Compound & Symmetry & Case & Method & Remark & Result & observed \\
\hline
β-NaFeO2-type LiGaS$_2$ & - & temperature: 300 & Boltzmann equation in the hybrid HSE06 & - & mean lattice thermal conductivity at 300 K by the Boltzmann equation in HSE06 12.04 W/(m K); lattice thermal conductivity in its worst direction at 300 K by the Boltzmann equation in HSE06 10.76 W/(m K); ratio of the best direction's lattice thermal conductivity to the worst's at 300 K by the Boltzmann equation in HSE06 1.26; mean width of the phonons, as a share of their frequency, at 300 K by the Boltzmann equation in HSE06 0.92 %; share of the lattice thermal conductivity that is tunnelling between modes at 300 K by the Boltzmann equation in HSE06 1.28 % & thermal conductivity 8.44 W/(m K) (along a, 296.5 K, laser flash) \\
half-Heusler YPtSb & - & temperature: 300 & Boltzmann equation in the hybrid HSE06 & - & mean lattice thermal conductivity at 300 K by the Boltzmann equation in HSE06 5.11 W/(m K); lattice thermal conductivity in its worst direction at 300 K by the Boltzmann equation in HSE06 5.11 W/(m K); ratio of the best direction's lattice thermal conductivity to the worst's at 300 K by the Boltzmann equation in HSE06 1.00; mean width of the phonons, as a share of their frequency, at 300 K by the Boltzmann equation in HSE06 0.97 %; share of the lattice thermal conductivity that is tunnelling between modes at 300 K by the Boltzmann equation in HSE06 0.90 % & - \\
rhombohedral C3 Lu2 N6 & R$\bar{3}$c & temperature: 300 & Boltzmann equation in the hybrid HSE06 & - & mean lattice thermal conductivity at 300 K by the Boltzmann equation in HSE06 3.93 W/(m K); lattice thermal conductivity in its worst direction at 300 K by the Boltzmann equation in HSE06 3.20 W/(m K); ratio of the best direction's lattice thermal conductivity to the worst's at 300 K by the Boltzmann equation in HSE06 1.69; mean width of the phonons, as a share of their frequency, at 300 K by the Boltzmann equation in HSE06 2.47 %; share of the lattice thermal conductivity that is tunnelling between modes at 300 K by the Boltzmann equation in HSE06 8.03 % & - \\
tetragonal Ge2 Hg1 Mg1 P4 & I$\bar{4}$ & temperature: 300 & Boltzmann equation in the hybrid HSE06 & - & mean lattice thermal conductivity at 300 K by the Boltzmann equation in HSE06 7.10 W/(m K); lattice thermal conductivity in its worst direction at 300 K by the Boltzmann equation in HSE06 6.54 W/(m K); ratio of the best direction's lattice thermal conductivity to the worst's at 300 K by the Boltzmann equation in HSE06 1.13; mean width of the phonons, as a share of their frequency, at 300 K by the Boltzmann equation in HSE06 0.84 %; share of the lattice thermal conductivity that is tunnelling between modes at 300 K by the Boltzmann equation in HSE06 1.04 % & - \\
monoclinic Dy2 Mg1 O6 Ti1 & P2$_1$/c & temperature: 300 & Boltzmann equation in the hybrid HSE06 & - & mean lattice thermal conductivity at 300 K by the Boltzmann equation in HSE06 4.75 W/(m K); lattice thermal conductivity in its worst direction at 300 K by the Boltzmann equation in HSE06 4.54 W/(m K); ratio of the best direction's lattice thermal conductivity to the worst's at 300 K by the Boltzmann equation in HSE06 1.11; mean width of the phonons, as a share of their frequency, at 300 K by the Boltzmann equation in HSE06 2.67 %; share of the lattice thermal conductivity that is tunnelling between modes at 300 K by the Boltzmann equation in HSE06 10.55 % & - \\
monoclinic B2 Fe1 O12 P3 & C2 & temperature: 300 & Boltzmann equation in the hybrid HSE06 & without scattering by spins & mean lattice thermal conductivity at 300 K by the Boltzmann equation in HSE06 4.60 W/(m K); lattice thermal conductivity in HSE06 at 300 K in the worst direction 4.20 W/(m K); ratio of the best direction's lattice thermal conductivity to the worst's at 300 K by the Boltzmann equation in HSE06 1.15 & - \\
tetragonal Ba2 Cu1 O6 W1 & I4/mmm & temperature: 300 & Boltzmann equation in the hybrid HSE06 & without scattering by spins & mean lattice thermal conductivity at 300 K by the Boltzmann equation in HSE06 4.61 W/(m K); lattice thermal conductivity in its worst direction at 300 K by the Boltzmann equation in HSE06 2.99 W/(m K); ratio of the best direction's lattice thermal conductivity to the worst's at 300 K by the Boltzmann equation in HSE06 1.82 & - \\
trigonal Be2 S1 Se1 & P3m1 & temperature: 300 & Boltzmann equation in the hybrid HSE06 & - & mean lattice thermal conductivity at 300 K by the Boltzmann equation in HSE06 75.10 W/(m K); lattice thermal conductivity in HSE06 at 300 K in the worst direction 56.0 W/(m K); ratio of the best direction's lattice thermal conductivity to the worst's at 300 K by the Boltzmann equation in HSE06 1.52; mean width of the phonons, as a share of their frequency, at 300 K by the Boltzmann equation in HSE06 0.30 %; share of the lattice thermal conductivity that is tunnelling between modes at 300 K by the Boltzmann equation in HSE06 0.04 % & - \\